Q: What does r2SCAN give for Ir$_2$Nb$_5$Ti in P$\bar{4}$m2?
A: The root mean square Fermi speed is 0.45 ×10⁶ m/s, the coupling weighted logarithmic mean phonon energy is 20 meV, the coupling weighted root mean square phonon energy is 22 meV, the lambda times mean square phonon energy is 180 meV², the phonon energy below which half of lambda lies is 20 meV and the highest phonon energy is 41 meV.

Task: estimate the r2SCAN result for SrSbAsO$_6$ in P312 (calculated at 300 K).
Answer: frequency below which heat is carried (50%) 79 cm-1 and frequency below which heat is carried (90%) 205 cm-1

Q: What does r²SCAN+rVV10 give for (In$_2$O$_3$)$_{0.25}$(ZnO)$_{0.462}$(ZrO$_2$)$_{0.287}$ glass (remark: a learned potential made the glass)?
A: The harmonic heat capacity (100 K) is 0.192 J/(g K), the harmonic heat capacity (150 K) is 0.279 J/(g K), the harmonic heat capacity (200 K) is 0.344 J/(g K), the harmonic heat capacity (250 K) is 0.390 J/(g K), the harmonic heat capacity (300 K) is 0.423 J/(g K) and the harmonic heat capacity (400 K) is 0.463 J/(g K).

Q: What does r²SCANh give for TaTiO$_3$N in P2$_1$/c?
A: The electronic permittivity is 7.01, the lowest optical vibration at Γ is 102 cm⁻¹ and the highest vibration at Γ, with the longitudinal shift is 852 cm⁻¹.

Q: What does r2SCAN give for RhMnTiHf in F$\bar{4}$3m?
A: The electrons per atom (filled shells, Hf 5d) is 3.1, the band centre from the Fermi level (filled shells, Hf 5d) is -2.90 eV, the electrons per atom (filled shells, Ti 3d) is 2.8, the band centre from the Fermi level (filled shells, Ti 3d) is -2.34 eV, the electrons per atom (filled shells, Mn 3d) is 6.1 and the band centre from the Fermi level (filled shells, Mn 3d) is -1.48 eV.

Task: estimate the r²SCAN+rVV10 result for Al$_4$NbZr in F$\bar{4}$3m.
Answer: computed band gap 0.00 eV

Q: What does PBEsol give for NbMoAs$_3$ in C2/m (biaxially strained by -1.6% in the (100) plane)?
A: The density of states within about 0.2 eV of the Fermi level is 0.484 states/eV per atom, the energy relative to the unstrained cell is 7.616 meV/atom and the mean in-plane stress, positive in tension is -4.396 GPa.

Task: estimate the r2SCAN result for Pt$_4$HfCa$_2$Si$_3$ in P$\bar{4}$m2.
Answer: mean Bader charge (Ca) 1.43 e, mean Bader charge (Hf) 1.67 e, mean Bader charge (Pt) -1.57 e and mean Bader charge (Si) 0.57 e

Task: estimate the r2SCAN result for fcc yttrium.
Answer: states at the Fermi level 1.64 per eV per atom

Task: estimate the MACE-MPA-0 (machine-learned potential) result for Ba2MgSeO6 in Fm-3m.
Answer: volume 13.1 Å³ per atom

Q: What does r2SCAN give for Sr2Ni4SnSb3 in P-4m2?
A: The reflectance (450 nm) is 31 %, the reflectance (550 nm) is 39 %, the reflectance (633 nm) is 49 % and the reflectance (650 nm) is 50 %.

Task: estimate the HSE06+D3(BJ) result for Sc$_2$LaF$_3$At$_6$ in Cm.
Answer: computed smallest direct gap 2.157 eV, hole mass (harmonic mean over directions) 0.408 m_e, shear modulus (Hill average) 13.68 GPa, Young's modulus (Hill average) 36.29 GPa and Poisson's ratio (Hill average) 0.326

Task: estimate the r2SCAN result for Pd3Cu3B in Fd-3m.
Answer: volume 12.3 Å³ per atom
In the lab, Pd3Cu3B (Fd-3m) shows a volume of 12.33 Å³/atom (293 K, diffraction).

Task: estimate the r²SCAN+rVV10 result for C$_{12}$H$_8$CuMo$_3$N$_4$O$_{11}$ in P$\bar{1}$.
Answer: energy of formation -0.69 eV per atom

Q: What does r2SCAN give for Mn$_2$ThGe$_2$ in I4/mmm?
A: The ratio of the second-greatest to the greatest of the three principal plasma energies is 0.67, the share of sunlight that a flat surface absorbs is 49 %, the transmittance of daylight through a film 200 nm thick is 0.00 %, the plasmonic quality −ε1/ε2 at 555 nm is 0.00, the reflectance at 555 nm is 51 % and the contrast of the reflectance between polarisations at 555 nm is 8 points.

Task: estimate the r2SCAN result for alpha-manganous sulfide.
Answer: specific heat at 300 K 0.549 J/(g K)

Q: What does r2SCAN give for LaTlO in P4/nmm?
A: The colour CIELAB (L*) is 82, the colour CIELAB (a*) is -4, the colour CIELAB (b*) is 3 and the colour CIELAB (C*) is 4.

Q: What does r2SCAN give for Cd$_3$SnSeTe$_3$ in R3m (at the lattice parameters of SnGe$_3$SeTe$_3$)?
A: The density of states within about 0.2 eV of the Fermi level is 0.143 states/eV per atom.

Task: estimate the r²SCAN+rVV10 with HSE06 band edges result for a F dopant on a Se site ($\mathrm{F_{Se}}$) in ordered Cd$_{0.5}$Zn$_{0.5}$Se in R3m (Wyckoff position 3a (0, 0, 0.62)).
Answer: transition level above valence band (+1/-1) 1.39 eV and transition level below conduction band (+1/-1) 0.34 eV

Task: estimate the r²SCAN+rVV10 result for NpAc$_2$Cs$_3$S$_6$ in C2/m.
Answer: volume 33.2 Å³ per atom

Q: What does r2SCAN give for PaCa$_3$Na$_2$S$_6$ in C2/m?
A: The other spins edge below the valence band top is 2.17 eV and the other spins edge above the conduction band bottom is 0.15 eV.

Q: What does r2SCAN give for Al$_4$Au$_3$CuBa$_2$ in P$\bar{4}$m2?
A: The permittivity at 633 nm (ε1) is -9.9 and the permittivity at 633 nm (ε2) is 17.

Q: What does r2SCAN give for CuNa$_2$Cs$_3$F$_9$ in P$\bar{3}$m1?
A: The site moments (Cu) is 1.11 μB.

Task: estimate the r2SCAN result for the (111) surface of ZnAl2Se4 in Fd-3m (ending in half a plane of Al over Se).
Answer: outer atoms move out from slab middle (Al) -2.16 Å

Task: estimate the HSE06 result for Ga on Si's site next to interstitial F in 4H-SiC in P63mc.
Answer: net spin moment (charge 0) 0 μB and net spin moment (charge -2) 0 μB

Q: What does r²SCAN+U give for Cu$_5$Bi$_2$B$_4$O$_{14}$ in P$\bar{1}$?
A: The magnetisation is 0.039 T.

Q: What does HSE06 give for a C dopant on an O site ($\mathrm{C_{O}}$) in β-diboron trioxide in Cmc2$_1$ (8b site (0.21, 0.13, 0.35)) (remark: further charges may be stable)?
A: The transition level above valence band (+4/0) is 1.46 eV, the transition level below conduction band (+4/0) is 9.18 eV, the transition level above valence band (0/-1) is 3.67 eV, the transition level below conduction band (0/-1) is 6.97 eV, the transition level above valence band (-1/-2) is 6.79 eV and the transition level below conduction band (-1/-2) is 3.85 eV.

Q: What does r²SCAN and r²SCAN+rVV10 give for PS$_3$F in Pc (remark: signs depend on the cell's orientation)?
A: The Pockels coefficient (r31) is -0.73 pm/V, the Pockels coefficient (r53) is -0.62 pm/V, the Pockels coefficient (r23) is 0.47 pm/V and the Pockels coefficient (r13) is -0.31 pm/V.

Q: What does r2SCAN give for ordered Hf$_{0.25}$Zr$_{0.75}$Al$_2$ in P3m1?
A: The reflectance (450 nm) is 54 %, the reflectance (550 nm) is 55 %, the reflectance (633 nm) is 55 % and the reflectance (650 nm) is 55 %.

Task: estimate the r2SCAN result for AgCuMgSc in F$\bar{4}$3m.
Answer: states at the Fermi level per eV per atom of its element (Sc 3d) 1.31, states at the Fermi level per eV per atom of its element (Cu 3d) 0.10 and states at the Fermi level per eV per atom of its element (Ag 4d) 0.056

Task: estimate the rVV10 result for a 2D sheet of AgScP$_2$Se$_6$ in P$\bar{3}$1c (4 layers thick).
Answer: cleavage energy 0.37 J/m²

Task: estimate the r2SCAN result for a film with its surfaces parallel to the (001) planes of WZrSi (approximately 8 Å thick, indexed in the ordered unit cell, with Ti on the outermost Zr sites).
Answer: work function 4.48 eV